An O vacancy defect (v(O)) in YBiO4 in P2/c, monoclinic (Wyckoff position 4g (0.25, 0.45, 0.98), in equilibrium with the host's decomposition products) was studied in r2SCAN with HSE06 band edges, where its defect formation energy ΔHD,q (q = +2, EF = EV) equals -2.18 eV. AgBiSb2Te4 in I4/mmm, tetragonal was studied in DFT-r2SCAN, where its atomic volume equals 30.5 A^3/atom. Within DFT-HSE06, a (101)-oriented SrMgSbF surface in P4/nmm, tetragonal (top layer Sb, then MgF, from the bulk band edges) is found to have a surface ionization potential of 5.12 eV. MgNiGa2 in Cmcm, orthorhombic was studied in DFT-r2SCAN, where its imaginary part of the dielectric constant due to interband transitions at 0.5 eV equals 51, its imaginary part of the dielectric constant due to interband transitions at 0.75 eV equals 42, its imaginary part of the dielectric constant due to interband transitions at 1 eV equals 30, its imaginary part of the dielectric constant due to interband transitions at 1.25 eV equals 24, its imaginary part of the dielectric constant due to interband transitions at 1.5 eV equals 17 and its imaginary part of the dielectric constant due to interband transitions at 2 eV equals 16. Au2InBi in R-3m, rhombohedral was studied in DFT-r2SCAN, where its unscreened Drude plasma energy equals 8.63 eV, its smallest eigenvalue of the unscreened plasma frequency tensor equals 8.31 eV, its position of the lowest plasmon resonance equals 9.83 eV, its plasmonic figure of merit −ε′/ε″ at 633 nm equals 1.5, its αs (opaque sample) equals 17 % and its visible light transmittance of a 10 nm film equals 21 %. a (0001)-oriented CaMg4SnBi2 surface in P6_3/mmc, hexagonal was studied in DFT-r2SCAN, where its surface formation energy equals 0.56 J/m^2. Within DFT-r2SCAN, ScMgAuHg in F-43m is found to have a minimum Mg–Au interatomic distance of 2.93 angstrom, a minimum Mg–Hg interatomic distance of 2.93 angstrom and a minimum Sc–Au interatomic distance of 2.93 angstrom. Within r2SCAN+rVV10, rock-salt scandium monosulphide in Fm-3m, cubic is found to have an atomic volume of 17.5 A^3/atom. Measurements on it find a volume of 17.23 Å³/atom (diffraction).